Calculated properties

Compound, Space group, System, Theory, Remark, net magnetic moment μ [Bohr magnetons per atom], experiment
V4CrMn5, "P4/mmm, no. 123", -, r²SCAN, -, 0.15, -
CrSnSeF2, P4/mmm, -, r²SCAN, -, 0.80, -
Ni2InSe2S, Cc, -, r²SCAN, -, 0.00, -
Mn5In2Al, "I4/mmm, no. 139", -, PBEsol, -, 1.24, -
YFe3, "R-3m, no. 166", -, MS2, -, 1.40, net moment = 1.22 μB/atom (at a low temperature)
ZrNb2WO4(AsO4)4, I4, -, r2SCAN+rVV10, -, 0.00, -
LaRh2As2, "P4/nmm, no. 129", -, r²SCAN, the magnetic order is undecided, 0.00, -
Al17P6, "P-4m2, no. 115", -, r²SCAN, -, 0.00, -
Hg2GeBi4, "Pm, no. 6", -, r2SCAN+rVV10, -, 0.00, -
CoNiIr, "Cmcm, no. 63", -, r²SCAN, -, 1.14, -
GdCu2Ge2, "I4/mmm, no. 139", -, r²SCAN, -, 0.00, -
TaIrCo4, "F-43m, no. 216", -, BLYP, -, 0.83, -
corundum-type V2O3, R-3c, +1.6% uniaxial strain along [0001], HSE06, -, 0.80, -
YW2MoO8, "P2/c, no. 13", -, r2SCAN+U, -, 0.00, -
Sc4Al2O, "I4/mmm, no. 139", -, r2SCAN+rVV10, -, 0.00, -
EuB2O4Cl, "P-1, no. 2", -, r²SCAN, -, 0.75, -